CaPbS2 (No. 123) was studied in GGA-PBE, where its Debye temperature from elastic constants equals 283.1 K.

4H-Ag (P63/mmc) was studied in GGA-PBEsol, where its Debye temperature from elastic constants equals 239.6 K. Experimentally, Ag (3-layer polytype, Fm-3m) has a Debye temperature of 215 K (calorimetric, fitted where Cm = half of 3R).

Within GGA-PBE, CaMg3O4 (No. 221) is found to have a Debye temperature from elastic constants of 803.1 K.

Within PET-OMAD-S (machine-learned potential), LaPd2Pb (P4/mmm) is found to have a Debye temperature from elastic constants of 139.7 K.

Within PET-OMat-S (machine-learned potential), B2NP (No. 26) is found to have a Debye temperature from elastic constants of 1297 K.

gamma''-NbNi3 (I4/mmm) was studied in GGA-PBEsol, where its Debye temperature from elastic constants equals 473.7 K.

TiCoAg2 (No. 99) was studied in GGA-PBEsol, where its Debye temperature from elastic constants equals 280.8 K.

Within GGA-PBEsol, InAlN2 (No. 156) is found to have a Debye temperature from elastic constants of 528.8 K.

marcasite ruthenium diphosphide was studied in DFT-LDA, where its Debye temperature from elastic constants equals 665.0 K.

Within GGA-PBE, bcc vanadium metal is found to have a Debye temperature from elastic constants of 364.0 K. When it is measured, the Debye temperature is 380 K (compiled low-temperature limit).

Rb4Br3F (No. 221) was studied in GGA-PBEsol, where its Debye temperature from elastic constants equals 150.8 K.

face-centered tetragonal indium metal was studied in GGA-PBE, where its Debye temperature from elastic constants equals 79.91 K. When In (I4/mmm) is measured, the Debye temperature is 109 K (0 K, calorimetric).